DFT results

crystal	symmetry	case	functional	calculated bandgap [eV]	experimental value
PbY2ZrO6	R3	-	HSE06 hybrid DFT	4.10	-
NiRh2Ir	C2/m	-	r2SCAN meta-GGA	0.00	-
FeVO4-IV	-	-	GW (G₀W₀@r2SCAN)	2.14	FeVO4 (P-1): optical gap = 2.1 eV
MgCd3TeSe3	Cm	-	PBE0	2.33	-
ScFeC2	P4/nmm	-	r2SCAN meta-GGA	0.00	-
Na7CuCl8	Fm-3m	-	HSE06 hybrid DFT	3.96	-
BAlN2	Pca2_1	+3% (001) biaxial strain, out-of-plane dimension fixed	HSE06@PBE	5.63	-
NbWCoCu	Pmm2	-	HSE06 hybrid DFT	0.00	-
Mg3Ta2O8	C2/c	-	r2SCAN meta-GGA	5.11	-
Na3Mg3Hf7TaN14	R3	-	r2SCAN meta-GGA	1.45	-
CsAsCl6	C2/c	-	HSE06 hybrid DFT	2.57	-
Zn2GeSiN4	P2_1	-	HSE06 hybrid DFT	4.16	-
C10H10CoN4O4	P2_1/c	-	HSE06 hybrid DFT	4.46	-
CuClF2	P-1	-	r2SCAN+rVV10	1.02	-
K2W2O7	P2_1/c	-	HSE06 hybrid DFT	3.82	-
Pb3V2O8	R-3m	-	G0W0 with spin-orbit coupling	4.25	-
KBePaS4	P21/m	-	HSE06 hybrid DFT	1.91	-
Hf5CoZn4	P4/mmm	-	DFT-LDA	0.00	-
rosiaite-type SrSb2O6	-	-	HSE06 hybrid DFT	4.88	band gap = 5.0 eV (powder, optical)
NiCoSnF6	P312	-	r2SCAN+U	3.42	-
vimsite (CaB2O2(OH)4)	-	-	DD-r2SCANH	9.92	-
YNi2P2	Fddd	-	BEEF-vdW	0.00	-
SiAs2S5	P21/c	-	r2SCAN+rVV10	2.52	-
CuZnGa2	Cmcm	biaxially strained by -1% in the (010) plane	r2SCAN meta-GGA	0.00	-